DFT results

Ag3VO4 [P-43m] by MACE-MPA-0 (machine-learned potential) → atomic volume 16 Å3/atom; vs measured: Ag3VO4 (C2/c): volume = 14.55 Å³/atom (153 K, diffraction)
Zr2NiAs4 [P-4m2, #115] by OFR2 → atomic volume 18 Å3/atom